We ran HSE06+D3(BJ) on a Cl dopant on a Te site (Cl_Te) (6-fold site) in Bi3STe2 [P-3m1] (sublattice concentration 1/12) (remark: doubtful: it includes the strain energy of another functional's geometry) and found that its ΔE_sub is -0.24 eV.
We ran DFT-r2SCAN on Y8PtZn2 [C2/m] and found that its average volume of yttrium atoms by Bader partitioning is 22.3 Å^3, its average volume of platinum atoms by Bader partitioning is 43.8 Å^3 and its average volume of zinc atoms by Bader partitioning is 37.3 Å^3.
We ran DFT-r2SCAN on Cd2OSe [Pnma] and found that its vib. free energy (50 K) is 31 meV per atom, its vib. free energy (100 K) is 25 meV per atom, its vib. free energy (200 K) is 1 meV per atom, its vib. free energy (298 K) is -33 meV per atom, its vib. free energy (600 K) is -181 meV per atom and its vib. free energy (1000 K) is -435 meV per atom.
When baddeleyite-type hafnia ((001) in-plane biaxial strain of -1.5%) is calculated with DFT-PBEsol, the volume per atom is 11.1 A^3/atom. In experiments on unstrained HfO2 (P21/c), the volume is 11.53 Å³/atom (diffraction).
When CuIn5Te8 [P-42m] is calculated with r2SCAN+rVV10, the shear modulus μ is 16 GPa and the elastic modulus (E) is 41 GPa.
We ran DFT-r2SCAN on Al3Ru2Zn [P4/mmm] and found that its Ru 4d partial density of states at the Fermi level per eV per Ru atom is 0.29, its Zn 3d partial density of states at the Fermi level per eV per Zn atom is 0.016 and its Al 3p partial density of states at the Fermi level per eV per Al atom is 0.18.
We ran r2SCAN shifted to the HSE06 gap on Bi3O7P [C2/m] and found that its long-wavelength index of refraction is 2.16, its electronic contribution to the dielectric constant is 4.69, its RI at 589 nm is 2.23, its double refraction at long wavelengths is 0.066, its optical anisotropy Δn (589 nm) is 0.068 and its Abbe number is 24.
We ran DFT-r2SCAN on YRhIrB2 [I-4m2] and found that its main component Vzz of the EFG tensor at Y is -9.65 ×10²¹ V/m², its electric field gradient asymmetry η at the yttrium nucleus is 0.00, its main component Vzz of the EFG tensor at Rh is 7.76 ×10²¹ V/m², its electric field gradient asymmetry η at the rhodium nucleus is 0.00, its main component Vzz of the EFG tensor at B is 0.90 ×10²¹ V/m² and its electric field gradient asymmetry η at the boron nucleus is 0.35.
When BaSnF6 [R-3m] is calculated with DFT-r2SCAN, the C11 is 97.7 GPa, the C12 is 44.4 GPa, the C13 is 27.5 GPa, the C33 is 115 GPa, the C44 is 17.9 GPa and the C14 is -3.1 GPa.
When N7Y6Zr [R-3] is calculated with DFT-r2SCAN, the resistivity ρ at 300 K is 22.3 uOhm cm.
We ran DFT-r2SCAN on LaCuMgSe3 [P21/m] and found that its static εr is 17.5.
When La10O3Sn4 [I4/mmm] is calculated with DFT-r2SCAN, the absorption cross section per unit volume of a small sphere in water from 400 to 700 nm is 20 μm²/μm³ and the absorption cross section per unit volume of a small sphere in water from 700 to 1350 nm is 8.7 μm²/μm³.
When HfMoO4 [C2/m] (temperature: 600) is calculated with DFT-r2SCAN (remark: without scattering by electrons), the maximum directional lattice thermal conductivity at 600 K from the Boltzmann transport equation with r2SCAN is 4.42 W/m-K, the isotopically pure average lattice thermal conductivity at 600 K (r2SCAN, BTE) is 3.45 W/m-K, the BTE-calculated LTC along the a axis at 600 K using r2SCAN is 3.30 W/m-K, the κL along b at 600 K (r2SCAN, phonon BTE) is 3.60 W/m-K and the κL along c at 600 K (r2SCAN-BTE) is 3.24 W/m-K.
We ran DFT-r2SCAN on the Al 2p core level of AgAlS2 [P3m1] (reference: aluminium, in space group 225) and found that its binding energy relative to the valence band maximum is 73.12 eV, its chemical shift of the core level is 0.42 eV, its initial-state contribution to the binding energy shift is -0.54 eV and its core-level shift due to final-state effects is 0.97 eV.
When CdClK4O15V5 [P4] is calculated with DFT-r2SCAN, the Pugh's ratio B/G is 1.96, the compressional wave velocity is 4.63 km s⁻¹, the shear wave velocity is 2.55 km s⁻¹, the Debye sound velocity vD is 2.85 km s⁻¹, the Debye characteristic temperature is 330 K and the κL,min is 0.82 W/m-K.
When C6H16FeN2O6P2 [P-1] is calculated with r2SCAN+rVV10, the E above hull is 426 meV per atom, the cohesive energy (E_coh) is 4.09 eV per atom and the D_calc is 1.81 g cm⁻³.